Calculated properties

compound	symmetry	system	observed	theory	remark	result
K2CaMgH6	Fm-3m	-	-	r²SCAN	-	formation energy relative to the convex hull 32 meV per atom; cohesive energy of the solid 2.37 eV/atom; density ρ 1.65 g/cm3
Ca5N2Se2	C2/m	-	-	r²SCAN	-	CBM effective mass 0.36 m_e
FeBaSi₃	I4mm, #107	neutral point defect Va_Si (5-fold site), 25-atom cell	-	TM	-	average DOS within approximately ±0.4 eV of the Fermi level 0.656 states/eV per atom; spin polarization near the Fermi level -35.23 %; cell spin magnetic moment 6.781 μB; maximum local spin moment 1.997 μB
La₄AsP₂Se	P2/m, #10	-	-	r2SCAN+rVV10	-	elastic stiffness C46 21.2 GPa
trigonal Y₂O₂S	-	-	refractive index = 2.15	r²SCAN	-	electronic dielectric constant 4.73; phonon contribution to the static permittivity 8.51; index of refraction (n) 2.18; optical birefringence 0.014; optical reflectivity at photon energies below Eg 0.137; electronic polarisability 10.9 Å³ per formula unit
Bi₂Ca	Cmcm, #63	-	-	r2SCAN+rVV10	-	ΔEf -0.64 eV/atom
Cr₂N	I4₁/amd, #141	-	-	r²SCAN	-	average Bader volume of Cr 12.1 Å³; average Bader volume of N 9.9 Å³
amorphous Hf2Si2O5N2	-	Al on Hf's site, mean over sites	-	HSE06	this method failed its lab check in oxides; a learned potential made the glass; the carrier often lies away from the defect	ε(0/-) − Ev 0.85 eV; Ec − ε(0/-) 3.54 eV
FeMnCo₂Sc₂Ge₄	C222, #21	-	-	PBEsol	not the ground state	lowest optical-branch frequency at the BZ center (negative for an imaginary mode) 66.41 cm^-1
BaInP	Pnma	at 600 K	-	r2SCAN+rVV10	-	κL along a 1.4 W/m·K; lattice thermal conductivity κl in the b direction 1.9 W/m·K; lattice part of the thermal conductivity along c 1.5 W/m·K
K2SrThS4	P2/m	-	-	r2SCAN+rVV10	-	formation energy relative to the convex hull 10 meV per atom; cohesive energy of the solid 4.91 eV/atom; density ρ 3.84 g/cm3; SOC-corrected formation energy -2.101 eV/atom
InNa₃I₂Cl₄	P-1, #2	-	-	r²SCAN	doubtful	hole effective mass (harmonic mean over directions) 4.016 m_e
NiLi₂O₃	C2/m, #12	at 300 K	-	r2SCAN+U	-	lattice thermal conductivity 12 W/m·K; isotopically pure lattice thermal conductivity 13 W/m·K; lattice thermal conductivity at a grain size of 100 nm 9.1 W/m·K; lattice thermal diffusivity αL 3.4 mm²/s; CV/V 3.70 MJ/(m³ K); heat-capacity-weighted anharmonic linewidth-to-frequency ratio in percent 2.0
Sr4CaO5	I4/m	Li on Ca's site	-	r2SCAN with HSE06 band edges	further charges may be stable	spectral width of the emission at T = 300 K (e⁻ capture, initial q = 0) 0.55 eV
Cu₄Bi₄S₉	Pnma, #62	point defect Se_S, site 4c at 0.03 0.25 0.88, in the growth that favours it most	-	r2SCAN with HSE06 band edges	-	defect formation enthalpy with the Fermi energy at midgap 0.07 eV
geikielite (MgTiO3)	R-3	-1.5% uniaxial strain along [0001]	unstrained MgTiO3 (R-3): volume = 10.25 Å³/atom (diffraction)	MS1	-	V/N 10.2 Å3/atom